Simulation summary

cubic ZnSc2S4 (zinc scandium sulfide) in Fd-3m (on the r2SCAN structure) was studied in CAM-B3LYP, where its theoretical band gap Eg equals 4.27 eV. In experiments on ZnSc2S4 (Fd-3m), the band gap is 2.07 eV (powder, diffuse reflectance). Within DFT (r2SCAN), trigonal Mg2Rh3Te (magnesium rhodium telluride) in P-3m1 is found to have an average Bader volume of Mg of 5.2 Å³, an average Bader volume of Rh of 21.2 Å³ and an average Bader volume of Te of 19.3 Å³. amorphous Ge38As31Se31 was studied in r2SCAN+rVV10 (remark: a learned potential made the glass), where its ion-clamped dielectric constant equals 13.2 and its static dielectric constant κ equals 17.8. Within DFT (r2SCAN), hollandite-type BaO12Ru6 is found to have a density ρ of 6.73 g cm⁻³, a signed distance to the hull of all other phases (positive above) of 13 meV atom⁻¹, a cohesive energy of 5.26 eV/atom and a DOS at EF of 0.30 per eV per atom. Within DFT (r2SCAN), tetragonal Ca-Pd-Pt-Ga compound Ca2PdPt4Ga3 in P-4m2 is found to have a main component Vzz of the EFG tensor at Ca of 2.03 ×10²¹ V/m², an EFG asymmetry (Ca) of 0.07, a magnitude of CQ(Ca) of 2.00 MHz, a frequency of the uppermost Ca NQR line of 0.429 MHz, a main component Vzz of the EFG tensor at Pd of -1.95 ×10²¹ V/m² and an EFG asymmetry (Pd) of 0.00. cubic SZn (+0.5% biaxial strain in the (111) plane) was studied in PBEsol+D3, where its cell volume per atom equals 18.8 A^3/atom. Measurements on unstrained SZn (F-43m) find a volume of 19.09 Å³/atom (diffraction). Within PBEsol+DMFT, trigonal Sc5FeTe6 (scandium iron telluride) in P-31m is found to have a maximum PM-phase persistent d-shell moment of 2.545 μ_B and a largest equal-time local magnetic moment of any d shell of 2.668 μ_B. tetragonal La2Pt3Al4Si (lanthanum platinum aluminum silicide) in P-4m2 was studied in DFT (r2SCAN), where its R(450 nm) equals 50 %, its R(550 nm) equals 50 %, its R(633 nm) equals 54 % and its R(650 nm) equals 55 %. tetragonal FePd5Se (iron palladium selenide) in P4/mmm was studied in DFT (r2SCAN), where its cell volume per atom equals 15.7 A^3/atom. monoclinic Rb2LiTiBr6 (rubidium lithium titanium bromide) in C2/m was studied in r2SCAN+U+rVV10, where its effective hole mass 3° away from the [101] direction equals 2.7 m_0, its hole effective mass at 27° from the c axis equals 2.9 m_0 and its m*h,b equals 11 m_0. Within DFT (r2SCAN), monoclinic Y-Au-In compound Y3Au2In4 in C2/m is found to have a shear modulus of 36.8 GPa, a Young's modulus (Y) of 94.8 GPa, a transverse contraction ratio of 0.29, a density ρ of 8.59 g cm⁻³, a modulus of hydrostatic compression of 71.5 GPa and an A^U of 0.45. Within DFT (r2SCAN), tetragonal NaAmMo2O8 (sodium americium molybdenum oxide) in I-4 is found to have a cohesive energy of 5.61 eV/atom, a density ρ of 6.16 g cm⁻³ and a SOC-corrected formation energy of -2.507 eV/atom. tetragonal Ba2GePt4Sb3 in P-4m2 (+0.8% biaxial strain in the (110) plane) was studied in MACE-MPA-0 (machine-learned potential), where its elastic strain energy equals 0.801 meV atom⁻¹ and its mean in-plane normal stress in the tension-positive convention equals 0.665 GPa. Within r2SCAN+rVV10, amorphous In33Ga26Sn22Zn19 oxide (remark: a learned potential made the glass; this method failed its lab check; its conductivities tend to be low) is found to have a thermal conductivity at 100 K from Allen-Feldman theory of 0.444 W/mK, a thermal conductivity at 150 K from Allen-Feldman theory of 0.583 W/mK, a thermal conductivity at 200 K from Allen-Feldman theory of 0.679 W/mK, a thermal conductivity at 250 K from Allen-Feldman theory of 0.744 W/mK, a thermal conductivity at 400 K from Allen-Feldman theory of 0.846 W/mK and a thermal conductivity at 500 K from Allen-Feldman theory of 0.876 W/mK. Within hybrid DFT (HSE06), triclinic Cs2B4O5(OH)4·H2O in P-1 is found to have a theoretical band gap Eg of 6.91 eV. Within r2SCAN+U, monoclinic Ca3FeMoO7 (calcium iron molybdenum oxide) in Cm is found to have a density ρ of 4.22 g cm⁻³ and a signed distance to the hull of all other phases (positive above) of 78 meV atom⁻¹.